Calculated properties

| crystal | space group | method | volume [Å³ per atom] | measured |
|---|---|---|---|---|
| Ge2 H6 O2 Se1 | Cmcm, orthorhombic | rVV10 | 13.5 | - |
| Li6 S7 Sb2 | C2/m, monoclinic | DFT (r2SCAN) | 19.4 | - |
| Cs2Tl2Se3 | C2/m | r2SCAN+rVV10 | 38.4 | - |
| Hg2Zn5STe6 | R3m | DFT-PBEsol | 28.4 | - |
| Co15 Ni2 Y2 | R3̄m, rhombohedral | DFT (r2SCAN) | 12.6 | - |
| C1 N2 Pm2 S2 | C2/m, monoclinic | DFT (r2SCAN) | 18.8 | - |
| Cu2 Se1 | Cmcm, orthorhombic | DFT-PBEsol | 17.0 | Cu2 Se1 (F-43m): volume 16.60 Å³/atom (diffraction) |
| Ag2 Ca1 O4 | Pbcm, orthorhombic | DFT (r2SCAN) | 13.0 | - |